Simulation summary

| Formula | Space group | System | Theory | Remark | Result | experiment |
|---|---|---|---|---|---|---|
| rhombohedral Zn₂P₂S₆ | R3̄ | - | r²SCAN+rVV10 | - | rms vibrational amplitude of zinc along a single axis at T = 0 K 0.056 angstrom; rms vibrational amplitude of phosphorus along a single axis at T = 0 K 0.046 angstrom; rms vibrational amplitude of sulfur along a single axis at T = 0 K 0.054 angstrom | - |
| monoclinic CuAgBi₂O₄ | C2/m | - | PBEsol0 | - | average volume per atom 17.1 A^3/atom | - |
| tetragonal CaAg₂P₂ | I4/mmm | - | r2SCAN meta-GGA | - | ρ × λ (worst axis) 35.0 ×10⁻¹⁶ Ω m² | - |
| rhombohedral Ga₇NP₃As₃ | R3m | - | LAK | - | theoretical electronic band gap 0.00 eV | - |
| (100)-oriented tetragonal TbIr₄B₄ surface | P4₂/n | terminated by half a layer of Tb, with Ir beneath | r2SCAN meta-GGA | - | E_surf 1.80 J/m^2 | - |
| orthorhombic Tl₂VBr₄ | Pbam | - | r²SCAN+U+rVV10 | - | local magnetic moment on V 2.58 μ_B | - |
| MgIn2GeN4 | I-42m | at 600 K | r2SCAN meta-GGA | - | κL 26 W m-1 K-1; isotopically pure κph 27 W m-1 K-1; lattice contribution to the thermal conductivity with 100 nm grains 12 W m-1 K-1; lattice component of thermal diffusivity 9.4 mm²/s; volumetric heat capacity at constant volume 2.79 MJ/(m³ K); anharmonic phonon linewidth as a percentage of phonon frequency (weighted by heat capacity) 0.97 | - |
| monoclinic Sc₄GeSbTe₂ | P2/m | - | r2SCAN meta-GGA | - | shear modulus μ 44.2 GPa; Young's modulus of elasticity 110 GPa; Poisson ratio 0.24; D_calc 5.33 g/cm^3; incompressibility K 69.9 GPa; elastic anisotropy (universal index) 0.48 | - |
| monoclinic CaZrHf₂O₇ | C2 | +2% biaxial strain in the (001) plane, other dimensions held | PET-MAD-S 1.6 (machine-learned potential) | - | wavenumber of the lowest-lying optical phonon at the Brillouin zone centre (negative if imaginary) 59.44 cm-1 | - |
| rhombohedral Na₂CuRhCl₆ | R3 | - | r2SCAN meta-GGA | - | density-of-states mass of conduction electrons 3.4 m0; effective conduction band density of states (300 K) 1.6e+20 cm⁻³; ΔE to next CB 0.81 eV; hole effective mass mh* 1.9 m0; mh* (DOS) 6.3 m0; effective density of states in the valence band at 300 K 4e+20 cm⁻³ | - |
| monoclinic Co₄Ni₄Ir | C2/m | - | r²SCAN + SOC | - | spin part of the magnetisation 1.30 T | - |
| C6H12 | P21/c | at 1 GPa | rVV10 | - | average volume per atom 6.9 A^3/atom | C6H12 (P21/c) at ambient pressure: volume = 8.02 Å³/atom (110 K, diffraction) |
| Ir2VAl | P4/mmm | - | r2SCAN meta-GGA | - | ρ × λ (worst axis) 19.1 ×10⁻¹⁶ Ω m² | - |
| monoclinic PdGa₅ | P2₁/m | - | r2SCAN meta-GGA | - | formation energy from the elements -0.20 eV atom⁻¹ | - |
| monoclinic AuAsO₄ | C2/c | interstitial hydrogen atom | r²SCAN with HSE06 band edges | - | zero-phonon energy for hole capture at a centre of charge 0 1.92 eV; Franck-Condon shift dFC for capture of a hole by a center of charge 0 0.81 eV; ⟨ħω⟩ (h⁺ capture, initial q = 0) 64 meV; lower limit of the Huang-Rhys parameter for hole capture at q = 0 12.6; classical barrier height Eb for nonradiative h⁺ capture at q = 0 0.38 eV; photoluminescence peak energy for radiative recombination of a valence-band hole with the defect in charge state 0 1.11 eV | - |
| rhombohedral Pb₄SnTe₅ | R3̄m | - | GFN1-xTB (tight binding) | - | average volume per atom 29.2 A^3/atom | - |
| amorphous Si63La37 oxynitride with 60% N | - | - | r²SCAN+rVV10 | a learned potential made the glass | amorphous limit of thermal conductivity (Cahill–Pohl) at 300 K 1.0 W m-1 K-1; κ_min (Cahill-Pohl, high-T limit) 1.2 W m-1 K-1; longitudinal speed of sound 5.99 km/s; transverse sound velocity vt 3.23 km/s | - |
| tetragonal Y₅Ga₂B₈ | P4/mbm | - | r2SCAN meta-GGA | - | B 2p orbital occupancy per atom 2.4; mean energy of the filled boron 2p states measured from the Fermi level -4.66 eV | - |
| triclinic ZnIn₂SnCl₆ | P1 | - | r²SCAN+rVV10 | - | average volume per atom 28.3 A^3/atom | - |
| tetragonal Li₂Sr₃ | P4₂/mnm | - | r2SCAN meta-GGA | - | average volume of lithium atoms by Bader partitioning 5.4 Å³; average volume of strontium atoms by Bader partitioning 40.6 Å³ | - |
| tetragonal MgAg₂In | P4/mmm | - | r2SCAN meta-GGA | - | average volume of magnesium atoms by Bader partitioning 6.2 Å³; average volume of silver atoms by Bader partitioning 24.2 Å³; average volume of indium atoms by Bader partitioning 21.4 Å³ | - |
| Cu2HgSiS4 | Pmn21 | - | HSE06 hybrid DFT | - | theoretical electronic band gap 1.64 eV | - |
| tetragonal YAu₄Al₈Si | I4/mmm | - | r2SCAN meta-GGA | - | N_4d(EF) of Y in states/(eV·Y atom) 0.48; N_5d(EF) of Au in states/(eV·Au atom) 0.045; N_3p(EF) of Al in states/(eV·Al atom) 0.24; N_3p(EF) of Si in states/(eV·Si atom) 0.22 | - |
| glassy La₂O₃ | - | - | r²SCAN with HSE06's shift | a learned potential made the glass | theoretical optical band gap Eg from the Tauc plot 4.77 eV; RI at 633 nm 2.081 | - |